dolomite (CaMg(CO3)2) was studied in DFT (r2SCAN), where its Frohlich binding (hole) equals 722 meV and its Frohlich binding (electron) equals 326 meV.
RhO2 [R-3m] was studied in vdW-DF2, where its volume equals 12.7 Å³/atom.
Ga4SnSb2Se [I-42m] was studied in DFT (PBEsol), where its elastic constant C44 equals 35.10 GPa, its Poisson's ratio (Hill average) equals 0.263, its longitudinal speed of sound in a polycrystal equals 3.999 km/s, its transverse speed of sound in a polycrystal equals 2.269 km/s and its elastic Debye temperature equals 248.5 K.
zircon-type SmCrO4 was studied in DFT (PBEsol), where its lattice constant a equals 7.274 Å, its lattice constant c equals 6.297 Å, its density equals 5.310 g/cm³, its mean distance to the nearest neighbour equals 1.792 Å and its mean distance from Cr to its 4 nearest neighbours equals 1.674 Å. In experiments on SmCrO4 (I41/amd), a = 7.244, c = 6.347 Å (diffraction).
Within r²SCAN+rVV10, melt-quenched amorphous Sb35Ge7S50Se8 (remark: a learned potential made the glass) is found to have a harmonic heat capacity (500 K) of 0.346 J/(g K) and a harmonic heat capacity (600 K) of 0.349 J/(g K).
YbAuBi [P6_3mc] was studied in r²SCAN+rVV10, where its nearest neighbours (Au–Bi) equals 2.88 Å and its nearest neighbours (Yb–Au) equals 3.04 Å.
Se on the Zn site in ordered ZnSe0.75S0.25 [R3m] (site 3a at 0 0 0, in the growth that favours it most) was studied in r²SCAN with HSE06 band edges (remark: further charges may be stable), where its formation energy with Fermi level in mid gap equals 1.95 eV.
Within DFT (r2SCAN), SrMgZnIn2 [I4mm] is found to have a field gradient Vzz (Sr) of 2.08 ×10²¹ V/m², a field gradient's asymmetry (Sr) of 0.00, a quadrupole coupling size (Sr) of 15.3 MHz, a highest NQR line (Sr) of 2.55 MHz, a field gradient Vzz (Mg) of -1.05 ×10²¹ V/m² and a field gradient's asymmetry (Mg) of 0.00.
B2 YIn was studied in DFT (r2SCAN), where its interband ε2 (0.5 eV) equals 9.9, its interband ε2 (0.75 eV) equals 15, its interband ε2 (1 eV) equals 38, its interband ε2 (1.25 eV) equals 44, its interband ε2 (1.5 eV) equals 34 and its interband ε2 (2 eV) equals 25.
Within rVV10, Ru2TiSi [Fm-3m] is found to have a formation energy of -0.81 eV/atom.
Within r²SCAN+rVV10, Ag2Bi2O3 [P-1] is found to have a net magnetic moment of 0.00 μB/atom.
InAu2Bi [P1] was studied in rev-vdW-DF2, where its calculated band gap equals 0.00 eV.
Ba2Zn4Bi3P [C222] was studied in DFT (r2SCAN), where its longest distance from P to its first shell of neighbours equals 2.585 Å.
RaBAsO5 [P3_121] was studied in DFT (r2SCAN), where its mean Bader charge (Ra) equals 1.73 e, its mean Bader charge (B) equals 2.44 e, its mean Bader charge (As) equals 2.82 e and its mean Bader charge (O) equals -1.40 e.
Within DFT (r2SCAN), Ca5As4P4 [C2/m] (at 300 K) is found to have a lattice thermal conductivity (a) of 3.3 W/(m K), a lattice thermal conductivity (b) of 3.1 W/(m K) and a lattice thermal conductivity (c) of 3.9 W/(m K).
Y2SnC [R-3m] was studied in DFT (r2SCAN), where its mean Bader basin volume (Y) equals 15.8 Å³, its mean Bader basin volume (Sn) equals 37.9 Å³ and its mean Bader basin volume (C) equals 20.5 Å³.
Within DFT (r2SCAN), ThRuHg [Cmcm] is found to have a resistivity times mean free path along worst axis of 31.3 ×10⁻¹⁶ Ω m².
amorphous P2Si2O9 on Si was studied in DFT (r2SCAN) (remark: a learned potential made the glass; this method failed its lab check), where its insulator density equals 2.057 g/cm³ and its insulator's optical permittivity equals 2.039.
Within DFT (r2SCAN), Bi6AsO12 [R-3] is found to have a formation energy of -1.20 eV/atom.
Pd2AuIn2 [Cmc2_1] was studied in DFT (r2SCAN), where its electrons per atom (filled shells, Pd 4d) equals 9.4, its band centre from the Fermi level (filled shells, Pd 4d) equals -2.88 eV, its electrons per atom (filled shells, Au 5d) equals 9.6, its band centre from the Fermi level (filled shells, Au 5d) equals -5.04 eV, its electrons per atom (filled shells, In 5s) equals 1.2 and its band centre from the Fermi level (filled shells, In 5s) equals -6.04 eV.
zinc-blende InSb [F-43m] (+3.6% uniaxial strain along [110], other dimensions held) was studied in DFT (r2SCAN), where its lowest optical phonon at the zone centre (negative if imaginary) equals 162.0 cm⁻¹.
Sc3Ru3GeP2 [P-62m] was studied in DFT (r2SCAN), where its elastic constant (C11) equals 319 GPa, its elastic constant (C12) equals 107 GPa, its elastic constant (C13) equals 120 GPa, its elastic constant (C33) equals 284 GPa and its elastic constant (C44) equals 98.3 GPa.
Within HSE12, Cs2AlH5 [P4/mmm] is found to have a calculated smallest direct gap of 3.993 eV.
Within DFT (r2SCAN), ordered Mg0.5Zn0.5Ni3N [Fm-3m] is found to have an interband ε2 (0.5 eV) of 60, an interband ε2 (0.75 eV) of 17, an interband ε2 (1 eV) of 13, an interband ε2 (1.25 eV) of 11, an interband ε2 (1.5 eV) of 12 and an interband ε2 (2 eV) of 10.